Computed values

Mg4IrPdSi2 (space group P-6m2)
functional: r²SCAN
mean linear thermal expansivity at 100 K: 6.5 ×10⁻⁶ K⁻¹
mean linear thermal expansivity at 200 K: 10.3 ×10⁻⁶ K⁻¹
mean linear thermal expansivity at room temperature: 11.5 ×10⁻⁶ K⁻¹
mean linear thermal expansivity at 400 K: 12.1 ×10⁻⁶ K⁻¹
mean linear thermal expansivity at 500 K: 12.3 ×10⁻⁶ K⁻¹
mean linear thermal expansivity at 700 K: 12.6 ×10⁻⁶ K⁻¹

orthorhombic Y2TiO5 (space group Pnma)
functional: r²SCAN
mean linear thermal expansivity at 1000 K: 9.0 ×10⁻⁶ K⁻¹
mean linear thermal expansivity at 1300 K: 9.1 ×10⁻⁶ K⁻¹

strontiofluorite (F2Sr)
functional: r²SCAN
mean linear thermal expansivity at 100 K: 9.4 ×10⁻⁶ K⁻¹
mean linear thermal expansivity at 200 K: 15.8 ×10⁻⁶ K⁻¹
mean linear thermal expansivity at room temperature: 17.7 ×10⁻⁶ K⁻¹
mean linear thermal expansivity at 400 K: 18.5 ×10⁻⁶ K⁻¹
mean linear thermal expansivity at 500 K: 18.9 ×10⁻⁶ K⁻¹
mean linear thermal expansivity at 700 K: 19.2 ×10⁻⁶ K⁻¹
observed: linear thermal expansion coefficient 19 10⁻⁶/K (295 K)